Simulation summary

With DFT (r2SCAN), we obtain for rhombohedral Au4Zn2AlSn in R-3m an energy above the convex hull of 103 meV/atom, a cohesive energy of 3.08 eV/atom, a Fermi-level density of states of 0.31 per eV per atom, a bare Sommerfeld coefficient of 5.84 mJ/(mol K²), a mass density of 12.31 g/cm^3 and a ΔH_f (incl. SOC) of -0.154 eV/atom.
With DFT (r2SCAN), we obtain for tetragonal Cr2B in I4/mcm an energy above the convex hull of 66 meV/atom, a cohesive energy of 4.61 eV/atom, a Fermi-level density of states of 0.71 per eV per atom, a bare Sommerfeld coefficient of 5.01 mJ/(mol K²) and a mass density of 6.88 g/cm^3. When it is measured, the density is 6.53 g/cm³ (tetragonal). When Cr2B (Fddd) is measured, the Sommerfeld coefficient is 11.1 mJ/(mol K²) (from 2 to 10 K, from the heat capacity, on a polycrystal).
With DFT (r2SCAN), we obtain for monoclinic Sc2Mn2Ge2C in C2/m an energy above the convex hull of 37 meV/atom, a cohesive energy of 4.84 eV/atom, a Fermi-level density of states of 0.43 per eV per atom, a bare Sommerfeld coefficient of 7.07 mJ/(mol K²) and a mass density of 5.54 g/cm^3.
Calculations on monoclinic SrLaPt2 in P21/m with DFT (r2SCAN) yield an energy above the convex hull of 0.0 meV/atom, a cohesive energy of 5.38 eV/atom, a Fermi-level density of states of 0.48 per eV per atom, a bare Sommerfeld coefficient of 4.52 mJ/(mol K²), a mass density of 9.87 g/cm^3 and a ΔH_f (incl. SOC) of -1.054 eV/atom.
Calculations on tetragonal Ba2La4As3O2 in I4/mmm with r2SCAN+rVV10 yield an energy above the convex hull of 39 meV/atom, a cohesive energy of 5.38 eV/atom, a Fermi-level density of states of 0.28 per eV per atom, a bare Sommerfeld coefficient of 7.4 mJ/(mol K²) and a mass density of 6.04 g/cm^3.
Calculations on FeCu4Au5 in P4/mmm with DFT (r2SCAN) yield an energy above the convex hull of 28 meV/atom, a cohesive energy of 3.75 eV/atom, a Fermi-level density of states of 0.36 per eV per atom, a bare Sommerfeld coefficient of 8.5 mJ/(mol K²), a mass density of 14.68 g/cm^3 and a ΔH_f (incl. SOC) of -0.035 eV/atom.
With DFT (r2SCAN), we obtain for monoclinic Y3Sc2S7 in C2/m an energy above the convex hull of 13 meV/atom, a cohesive energy of 5.75 eV/atom, a Fermi-level density of states of 0.12 per eV per atom, a bare Sommerfeld coefficient of 3.4 mJ/(mol K²) and a mass density of 3.78 g/cm^3.
With DFT (r2SCAN), we obtain for monoclinic Sc3Mg3In2 in Pm an energy above the convex hull of 25 meV/atom, a cohesive energy of 3.06 eV/atom, a Fermi-level density of states of 0.61 per eV per atom, a bare Sommerfeld coefficient of 11.52 mJ/(mol K²) and a mass density of 4.08 g/cm^3.